Calculated properties

At the r2SCAN+rVV10 level, C₁₂H₂₂B₁₂Cl₁₂N₄ (space group P1̄, No. 2) shows a theoretical band-gap energy of 3.88 eV.
According to LDA, CO2 (space group Pa-3) has a theoretical band-gap energy of 7.64 eV.
At the optB88-vdW level, Ag₂NiSnS₄ (space group I4̄, No. 82) shows a theoretical band-gap energy of 0.00 eV.
At the HSE06 level, K3Ti(O2)2F3 (space group Cmcm) shows a theoretical band-gap energy of 4.61 eV.
At the GW (G₀W₀@r2SCAN) level, indium(II) telluride (InTe) (space group P6₃/mmc, No. 194) shows a theoretical band-gap energy of 1.26 eV. In experiments on InTe (P63/mmc), the band gap is 2.1 eV (film, 1 layer, scanning tunnelling spectroscopy).
At the r²SCAN level, In₅Ga₂P₅As₂ (space group R3m, No. 160) (+1.5% equibiaxial strain in (0001), other strain components zero) shows a theoretical band-gap energy of 0.43 eV.
According to HSE06, Mg₃Ga₃N₅ (space group P2/m, No. 10) has a theoretical band-gap energy of 2.37 eV.
At the HSEsol+SOC level, Ti₃Mo₂Rh (space group P4/mmm, No. 123) shows a theoretical band-gap energy of 0.00 eV.
At the PBE0@PBE level, lead zinc tungstate (Pb₂ZnWO₆) (space group Fm3̄m, No. 225) shows a theoretical band-gap energy of 5.04 eV.
According to HSE06, RbSCl3 (space group P-1) has a theoretical band-gap energy of 3.40 eV.
According to GW (G₀W₀@PBEsol), Zr₂S₃Se (space group C2/m, No. 12) has a theoretical band-gap energy of 1.31 eV.
At the HSE06 level, α-stannous oxide (space group P4/nmm, No. 129) shows a theoretical band-gap energy of 0.27 eV. In the lab, it shows a band gap of 0.7 eV.
According to HSE06, TlCuPSe₃ (space group P2₁/c, No. 14) has a theoretical band-gap energy of 2.51 eV.
At the HSE06 level, Tl3BO3 (space group P63/m) shows a theoretical band-gap energy of 2.12 eV.
At the HSE06 level, KZrF₅ (space group Immm, No. 71) shows a theoretical band-gap energy of 8.38 eV.
According to HSE06, CdAlSbS (space group R3m, No. 160) has a theoretical band-gap energy of 1.05 eV.